| crystal | space group | case | theory | remark | result | experiment |
|---|---|---|---|---|---|---|
| GaN: GaN with 3 Be and 2 H added, and 3 Ga removed, in charge state −1, structure 491b73 | - | - | r2SCAN | - | energy from the start -1.57 eV | - |
| SrCu3O4 | P4/mmm, #123 | - | r2SCAN | - | volume 13.3 Å³/atom | - |
| TlSe-type InGaSe2 | I4/mcm | - | r2SCAN+rVV10 | - | density 5.63 g/cm³; cohesive energy 3.21 eV/atom | - |
| Ta2SiS2 | - | two-dimensional (2D) nanosheet, two monolayers in the same orientation, sulfur above sulfur | LDA | - | density of states within about 0.2 eV of the Fermi level 0.365 states/eV per atom | - |
| Na5PS4I2 | Amm2, #38 | - | r2SCAN+rVV10 | - | shear modulus 4.1 GPa; Young's modulus 11.6 GPa | - |
| AuTiTe5 | Cmcm, #63 | - | r2SCAN+rVV10 | - | ratio of the highest to the middle plasma frequency 1.7 | - |
| Hf2Ti2C3N | R-3m, #166 | +3% strain applied along the [0001] axis | PET-OMAD-S (machine-learned potential) | - | volume 11.1 Å³/atom | - |
| RaSbO3 | Fm-3m, #225 | - | r2SCAN+rVV10 | - | density 8.44 g/cm³; energy above competing phases 30 meV/atom; cohesive energy 4.82 eV/atom | - |
| TaW2Mo | F-43m, #216 | - | r2SCAN | - | phonon-limited resistivity at 300 K 4.6 μΩ cm | - |
| Cu2ZnSiS4 (copper zinc silicon sulfide) | Pc, #7 | - | r2SCAN+rVV10 | - | volume 17.7 Å³/atom | Cu2ZnSiS4 (Pmn21): volume 18.26 Å³/atom (296 K, diffraction) |
| AcCu3Tc4O12 | Im-3, #204 | - | r2SCAN | - | net magnetic moment 0.00 μB/atom | - |
| NaMoO2(IO4) | P2_12_12, #18 | - | r2SCAN+rVV10 | - | formation energy -1.47 eV/atom | - |
| LaNi2Rh2Sn | Cmmm | - | r2SCAN | - | density 9.36 g/cm³; energy above competing phases 38 meV/atom; cohesive energy 5.06 eV/atom; states at Fermi level 0.62 per eV per atom | - |
| Sc2F3Br3 | R3, #146 | two-dimensional (2D) nanosheet, thickness of 5 layers | PBE+D3(BJ) | - | cleavage energy 0.25 J/m2 | - |
| HfPtGe2 | Pmn2_1, #31 | - | PBEsol | - | volume 17.5 Å³/atom | - |
| Sr2Ca2SbBr5 | Immm, #71 | start: r²SCAN | G0W0@r2SCAN | - | least direct gap by G0W0 from r2SCAN 2.96 eV; excess of the least direct gap over the band gap by G0W0 from r2SCAN 0.00 eV | - |
| IrAl3 | R-3m, #166 | (11-20) slab, 7.2 Å thick film | r2SCAN | - | calculated band gap 0.00 eV | - |
| Ag3AsS4 | Pmn21 | - | r2SCAN | - | density 4.84 g/cm³; energy above competing phases -2 meV/atom; cohesive energy 3.06 eV/atom | - |
| LiNi2SbO6 | R3 | - | r2SCAN | - | volume 9.9 Å³/atom | - |
| Cu2ZnSnSe4 (CZTSe) | Pmm2, #25 | - | r2SCAN+rVV10 | - | density 5.70 g/cm³; energy above competing phases 40 meV/atom; cohesive energy 3.46 eV/atom; states at Fermi level 0.02 per eV per atom | Cu2ZnSnSe4 (I-4): density 5.67 g/cm³ |
| L12 Mg3Sn | - | - | r2SCAN | - | density of states within about 0.2 eV of the Fermi level 0.374 states/eV per atom; mean Fermi velocity 9.711 10⁵ m/s; shear modulus (Hill average) 29.21 GPa; Young's modulus (Hill average) 73.06 GPa; elastic constant C11 92.67 GPa; elastic constant C12 26.90 GPa | - |
| GaBNAs | P-6m2, #187 | - | PBE+D4 | - | lowest optical phonon at the zone centre (negative if imaginary) -133.5 cm⁻¹ | - |
| VNbCN | Pmm2, #25 | - | r2SCAN | - | volume 10.0 Å³/atom | - |
| Ta2NbO3 | P4/mmm | - | r2SCAN | - | root-mean-square Fermi velocity 6.82 10⁵ m/s | - |
| Li3LuBi2 | P-3m1, #164 | - | r2SCAN | - | net magnetic moment 0.00 μB/atom | - |
| zinc-blende GaSb | F-43m | +2% biaxial strain in the (001) plane | PBE | - | energy relative to the unstrained cell 5.482 meV/atom; mean in-plane stress, positive in tension 1.430 GPa | - |
| Ga5PAs2Sb2 | Imm2, #44 | (100) slab, 4.2 Å thick film | r2SCAN | doubtful: it includes the strain energy of another functional's geometry | surface energy 0.51 J/m2 | - |
| fluorite-type niobium dihydride | Fm-3m, #225 | - | r2SCAN | - | volume 7.8 Å³/atom | volume 7.92 Å³/atom (diffraction) |
| quadruple perovskite LaCu3Fe4O12 | - | - | PBE+U | - | largest atomic moment 3.80 μB; magnetisation 0.00 T; lead of parallel spins over the best other order -185 meV per magnetic atom | ordered moment 4.03 μB (for Fe, 50 K, neutron powder diffraction) |
| PdPtSn2 | P-3m1, #164 | - | optB86b-vdW | - | volume 20.3 Å³/atom | - |
| w-boron arsenide | - | - | PBEsol | - | hole mass (harmonic mean over directions) 0.296 m_e; shear modulus (Hill average) 129.7 GPa; Young's modulus (Hill average) 297.9 GPa; elastic constant C11 332.4 GPa; elastic constant C12 59.23 GPa | BAs (cubic, F-43m): Young's modulus 388 GPa (single crystal); BAs (zincblende, F-43m): shear modulus 128 GPa (single crystal, averaged) |
| ZrTi2Cl6 | P-31m | - | r2SCAN+rVV10 | - | largest atomic moment 1.39 μB; magnetisation 0.00 T | - |